{"compound": "Ba6Ca2Ru3TaO18", "space_group": "P3m1, no. 156", "method": "r2SCAN", "maximum sphere-projected spin moment [μ_B]": 1.45}
{"compound": "CuPtWO6", "space_group": "Pc, no. 7", "method": "r²SCAN+U", "maximum sphere-projected spin moment [μ_B]": 0.72, "energy difference E_non-AM − EAM between the most stable non-altermagnetic and altermagnetic orders [meV per magnetic atom]": -4.4}
{"compound": "Ca2MnGaS5", "space_group": "Cmc21", "method": "r2SCAN", "maximum sphere-projected spin moment [μ_B]": 3.72, "energy difference E_non-AM − EAM between the most stable non-altermagnetic and altermagnetic orders [meV per magnetic atom]": -21}
{"compound": "CdCo(AsO4)(OH)", "space_group": "Pnma, no. 62", "method": "r²SCAN+U", "maximum sphere-projected spin moment [μ_B]": 2.58, "average spin splitting in the highest 1 eV of occupied states [eV]": 0.011, "mean spin-splitting energy over the first 1 eV of the unoccupied bands [eV]": 0.005, "energy difference E_non-AM − EAM between the most stable non-altermagnetic and altermagnetic orders [meV per magnetic atom]": 0.9}
{"compound": "La5Tc2O12", "space_group": "C2/m, no. 12", "method": "r2SCAN", "maximum sphere-projected spin moment [μ_B]": 1.01}
{"compound": "MnAlF5", "space_group": "Cmcm, no. 63", "method": "r²SCAN+U", "maximum sphere-projected spin moment [μ_B]": 4.19, "energy difference E_non-AM − EAM between the most stable non-altermagnetic and altermagnetic orders [meV per magnetic atom]": -1.2, "observed": "MnAlF5 (phase not stated): ordered moment 4.05 μB (for Mn, 1.2 K)"}
{"compound": "FeO", "space_group": "C2/m, no. 12", "method": "r²SCAN+U", "maximum sphere-projected spin moment [μ_B]": 3.37, "observed": "FeO (Fm-3m): ordered moment 4.03 μB (for Fe, for the composition Fe₀.₉₉O, at 8 K, by neutron diffraction, on a powder)"}
{"compound": "Ti4BBi", "space_group": "P21/m, no. 11", "method": "r2SCAN", "maximum sphere-projected spin moment [μ_B]": 0.58}
{"compound": "Mn2Pd3Pt3", "space_group": "Pmmm", "method": "r2SCAN", "maximum sphere-projected spin moment [μ_B]": 4.11}
{"compound": "Gd3ONSe2", "space_group": "C2/m, no. 12", "method": "r2SCAN", "maximum sphere-projected spin moment [μ_B]": 6.86}
{"compound": "AgSe6Cl2", "space_group": "P-1, no. 2", "method": "r²SCAN+rVV10", "maximum sphere-projected spin moment [μ_B]": 0.22}
{"compound": "Rb3Ba2NpSe6", "space_group": "C2/m", "method": "r²SCAN+rVV10", "maximum sphere-projected spin moment [μ_B]": 2.66}
{"compound": "FeRh3Ir4", "space_group": "C2/m, no. 12", "method": "r2SCAN", "maximum sphere-projected spin moment [μ_B]": 3.29}
{"compound": "Co2NiZnC", "space_group": "P4/mmm", "method": "r2SCAN", "maximum sphere-projected spin moment [μ_B]": 1.33, "average spin splitting in the highest 1 eV of occupied states [eV]": 0.149, "mean spin-splitting energy over the first 1 eV of the unoccupied bands [eV]": 0.30, "maximal spin polarization P of the charge current [%]": 29, "energy difference E_non-AM − EAM between the most stable non-altermagnetic and altermagnetic orders [meV per magnetic atom]": 22}
{"compound": "PbNiCo3O8", "space_group": "C2/m, no. 12", "method": "r²SCAN+U", "maximum sphere-projected spin moment [μ_B]": 1.62}
{"compound": "Ba2AgPuO6", "space_group": "I4/m", "method": "r²SCAN+U", "maximum sphere-projected spin moment [μ_B]": 1.37}
{"compound": "Ba(O2)2", "space_group": "C2, no. 5", "method": "r2SCAN", "maximum sphere-projected spin moment [μ_B]": 0.31, "energy difference E_non-AM − EAM between the most stable non-altermagnetic and altermagnetic orders [meV per magnetic atom]": -1.3}
{"compound": "Ag5AuCl12", "space_group": "P-1, no. 2", "method": "r²SCAN+rVV10", "maximum sphere-projected spin moment [μ_B]": 0.38}
{"compound": "ScVRu", "space_group": "Cmcm, no. 63", "method": "r2SCAN", "maximum sphere-projected spin moment [μ_B]": 0.93}
{"compound": "MgFe4(PO4)4", "space_group": "P-1, no. 2", "method": "r²SCAN+U", "maximum sphere-projected spin moment [μ_B]": 3.85}
{"compound": "NaEuAsS4", "space_group": "Ama2, no. 40", "method": "r2SCAN", "maximum sphere-projected spin moment [μ_B]": 6.77, "energy difference E_non-AM − EAM between the most stable non-altermagnetic and altermagnetic orders [meV per magnetic atom]": -0.9}
{"compound": "Sc6SnS3", "space_group": "P21/m", "method": "r2SCAN", "maximum sphere-projected spin moment [μ_B]": 0.24}
{"compound": "Cr2AlC", "space_group": "R3m", "method": "r2SCAN", "maximum sphere-projected spin moment [μ_B]": 1.31}
{"compound": "V3Mo2Fe", "space_group": "P4/mmm, no. 123", "method": "r2SCAN", "maximum sphere-projected spin moment [μ_B]": 2.48}
{"compound": "Mo8Fe", "space_group": "I4/mmm, no. 139", "method": "r2SCAN", "maximum sphere-projected spin moment [μ_B]": 2.93}
{"compound": "YCoGe", "space_group": "P4/nmm", "method": "r2SCAN", "maximum sphere-projected spin moment [μ_B]": 1.40}
{"compound": "Al6Am4O12Se", "space_group": "I-43m", "method": "r2SCAN", "maximum sphere-projected spin moment [μ_B]": 6.13, "energy difference E_non-AM − EAM between the most stable non-altermagnetic and altermagnetic orders [meV per magnetic atom]": -5.4}
{"compound": "tetragonal PdF2", "method": "r2SCAN", "maximum sphere-projected spin moment [μ_B]": 1.33, "average spin splitting in the highest 1 eV of occupied states [eV]": 0.067, "mean spin-splitting energy over the first 1 eV of the unoccupied bands [eV]": 0.059, "energy difference E_non-AM − EAM between the most stable non-altermagnetic and altermagnetic orders [meV per magnetic atom]": 13}
{"compound": "TlBa2Cr2F11", "space_group": "I4/mmm, no. 139", "method": "r²SCAN+U", "maximum sphere-projected spin moment [μ_B]": 2.38}
{"compound": "Ti2Sb", "space_group": "P4/nmm, no. 129", "method": "r2SCAN", "maximum sphere-projected spin moment [μ_B]": 0.88}
{"compound": "SrFe3(PO4)3", "space_group": "Imma", "method": "r²SCAN+U", "maximum sphere-projected spin moment [μ_B]": 4.03, "energy difference E_non-AM − EAM between the most stable non-altermagnetic and altermagnetic orders [meV per magnetic atom]": -4.4}
{"compound": "K2Cr2SnS6", "space_group": "C2/m, no. 12", "method": "r2SCAN", "maximum sphere-projected spin moment [μ_B]": 2.77}